Computed values

## Mn (manganese) (Pm-3n)
MS-B86bl results
volume: 10.5 Å³/atom
experiment: Mn (I-43m): volume = 12.21 Å³/atom (298 K, diffraction)

## ordered PdSe0.5S0.5 (P-4m2)
DFT (r2SCAN) results
net moment: 0.00 μB/atom

## La3SbN2 (Pmmn), p-type carriers
r2SCAN + spin-orbit coupling results
remark: The undoped crystal's own electrons and holes change the coefficient by 10 μV/K or more up to 10¹⁸ per cm³ at 300 K, up to 10¹⁹ at 600 K and up to 10²⁰ at 900 K, and the second set's often at heavier doping and lower temperature too. Those values hang on the gap, and on giving electrons and holes the same relaxation time. r2SCAN usually makes a gap too narrow. HSE06 gives these bands a gap of 0.25 eV
Seebeck coefficient at 300 K (doping 1e+18 per cm³): 246 μV/K
Seebeck coefficient at 300 K (doping 1e+19 per cm³): 247 μV/K
Seebeck coefficient at 300 K (doping 1e+20 per cm³): 90 μV/K

## Ta4MoS10 (Cm)
hybrid DFT (HSE06) results
sizes of the largest moments within atomic spheres (Ta): 0.38 μB

## Ca2Pd2Ge3 (Cmcm)
DFT (r2SCAN) results
energy of formation: -0.73 eV/atom

## MnCrCl6 (C2)
r2SCAN+U+rVV10 results
remark: has imaginary modes
most imaginary phonon frequency: -48 cm-1
highest phonon frequency: 385 cm-1
highest longitudinal phonon frequency at gamma: 381 cm-1

## Yb2IrGe2 (C2/m)
DFT (r2SCAN) results
electrons per atom (filled shells, Ge 4s): 1.2
band centre from the Fermi level (filled shells, Ge 4s): -8.84 eV
electrons per atom (filled shells, Ge 4p): 2.8
band centre from the Fermi level (filled shells, Ge 4p): -2.93 eV

## cubic strontium hafnate (Pm-3m), p-type carriers
r2SCAN + spin-orbit coupling results
Seebeck coefficient at 300 K (doping 1e+18 per cm³): 733 μV/K
Seebeck coefficient at 300 K (doping 1e+19 per cm³): 535 μV/K
Seebeck coefficient at 300 K (doping 1e+20 per cm³): 339 μV/K
Seebeck coefficient at 300 K (doping 1e+21 per cm³): 158 μV/K

## NiS2F2 (P-1)
r2SCAN+rVV10 results
log moment slope with log volume: 0.54
hydrostatic bulk modulus: 36.9 GPa

## V4WFe (P4/mmm)
DFT (r2SCAN) results
absorption of a small sphere in water (400 to 700 nm): 11 μm²/μm³
absorption of a small sphere in water (700 to 1350 nm): 3.8 μm²/μm³

## beta-NaFeO2-type magnesium silicon nitride
DFT (r2SCAN) results
remark: signs depend on the cell's orientation
ions' part of the Pockels coefficient (r33): 1.04 pm/V
ions' part of the Pockels coefficient (r13): -0.59 pm/V
ions' part of the Pockels coefficient (r23): -0.71 pm/V
ions' part of the Pockels coefficient (r51): -0.44 pm/V
ions' part of the Pockels coefficient (r42): -0.36 pm/V

## CaAlSbO (P6_3mc)
mBJ results
mean electron mass: 0.31 m_e

## SnSTe (P63mc), +2% uniaxial strain along [1-100]
DFT (LDA) results
remark: doubtful: it relaxed to a cell whose proportions differ from the given one's by over 8%
lowest optical phonon at the zone centre (negative if imaginary): 32.35 cm⁻¹

## C3HF6KO4S2 (C2/c)
r2SCAN + spin-orbit coupling results
valence spin splitting: 0.00 meV
valence spin splitting coefficient α: 0.00 eV Å
conduction spin splitting: 0.00 meV
conduction spin splitting coefficient α: 0.00 eV Å

## Li3MgHf12N16(100) (Im-3m)
DFT (r2SCAN) results
surface energy: 1.58 J/m2

## Ga4OSe5 (P1)
DFT (r2SCAN) results
volume: 24.0 Å³/atom